First-principles data

Task: estimate the DFT-HSE06 result for Mg2MnF6 in P4_2/mnm, No. 136.
Answer: calculated least direct gap 5.78 eV

Q: What does DFT-HSE06 give for NH4GaBP2O8(OH) in P2_1/c, No. 14?
A: The calculated least direct gap is 6.93 eV and the calculated band gap with spin-orbit coupling is 6.93 eV.

Q: What does DFT-HSE06 give for ilmenite-type MgSnO3 in R-3, No. 148?
A: The calculated least direct gap is 4.73 eV, the calculated band gap with spin-orbit coupling is 4.51 eV and the calculated least direct gap with spin-orbit coupling is 4.72 eV.
Experiment gives MgSnO3 (phase not stated) an optical gap of 3.38 eV (film, direct allowed, spray-deposited from 1:1 Mg:Sn solution, annealed at 500 C, Tauc plot).

Task: estimate the DFT-HSE06 result for K2TlTaO4 in Fmm2, No. 42.
Answer: calculated least direct gap 4.43 eV, calculated band gap with spin-orbit coupling 3.79 eV and calculated least direct gap with spin-orbit coupling 4.17 eV

Q: What does DFT-HSE06 give for MnH2I2 in C2/m, No. 12?
A: The calculated least direct gap is 4.07 eV and the calculated band gap with spin-orbit coupling is 2.95 eV.

Q: What does DFT-HSE06 give for C7H5AgN2 in P2_1/c, No. 14?
A: The calculated least direct gap is 4.37 eV and the calculated band gap with spin-orbit coupling is 3.99 eV.

Q: What does DFT-HSE06 give for SrSiN2 in P21/c?
A: The calculated least direct gap is 4.20 eV.
Experiment gives it an optical gap of 4.2 eV (roughly, at an unstated temperature).

Q: What does DFT-HSE06 give for double perovskite Sr2SmNbO6 (remark: 4f levels left out)?
A: The calculated least direct gap is 4.91 eV.

Task: estimate the DFT-HSE06 result for NiGeF6 in R-3.
Answer: calculated least direct gap 6.38 eV

Task: estimate the DFT-HSE06 result for CuTeF6 in C2/c, No. 15.
Answer: calculated least direct gap 3.18 eV and calculated band gap with spin-orbit coupling 3.07 eV

Q: What does DFT-HSE06 give for Tl2HgUBr8 in P2/m, No. 10?
A: The calculated least direct gap is 2.77 eV.

Task: estimate the HSEsol result for RaGeO3 in P6_3/mmc, No. 194.
Answer: calculated least direct gap 5.38 eV, density 8.02 g/cm³ and energy above competing phases 90 meV/atom